Computed values

| compound | space group | theory | result | lab value |
|---|---|---|---|---|
| monoclinic F8MgNaZn2 | C2/m | HSE | largest magnitude of the magnetisation integrated over one Zn-centred atomic sphere 0.15 μ_B | - |
| triclinic CoO7Rb4Si2 | P-1 | HSE | largest magnitude of the magnetisation integrated over one Co-centred atomic sphere 2.56 μ_B | - |
| rhombohedral F6In2NaV | R-3m | HSE | largest magnitude of the magnetisation integrated over one V-centred atomic sphere 1.55 μ_B | - |
| rhombohedral Cl6MnNiRb2 | R-3m | HSE | largest magnitude of the magnetisation integrated over one Mn-centred atomic sphere 4.43 μ_B; largest magnitude of the magnetisation integrated over one Ni-centred atomic sphere 1.68 μ_B | - |
| triclinic Fe4Mg3O24V6 | P-1 | HSE | largest magnitude of the magnetisation integrated over one Fe-centred atomic sphere 4.00 μ_B | - |
| SrCe3S6 | P21/m | HSE | largest magnitude of the magnetisation integrated over one Ce-centred atomic sphere 0.94 μ_B; largest magnitude of the magnetisation integrated over one S-centred atomic sphere 0.16 μ_B | - |
| trigonal O8P2RbU | P-3m1 | HSE | largest magnitude of the magnetisation integrated over one U-centred atomic sphere 0.88 μ_B | - |
| tetragonal Br4Cl2Cs2Mn | I4/mmm | HSE | largest magnitude of the magnetisation integrated over one Mn-centred atomic sphere 3.39 μ_B | - |
| AgPbF4 | I4/mcm | HSE | largest magnitude of the magnetisation integrated over one Ag-centred atomic sphere 0.61 μ_B | - |
| Sr2MnMoO6 | C2/c | HSE | largest magnitude of the magnetisation integrated over one Mn-centred atomic sphere 4.17 μ_B | Sr2MnMoO6 (P21/c): ordered moment = 4.17 μB (for Mn, 1.8 K, neutron powder diffraction) |
| trigonal O9Rh2ScSr4 | P321 | HSE | largest magnitude of the magnetisation integrated over one Rh-centred atomic sphere 0.40 μ_B | - |
| rhombohedral Ac2CoO6Zn | R-3 | HSE | largest magnitude of the magnetisation integrated over one Co-centred atomic sphere 1.06 μ_B | - |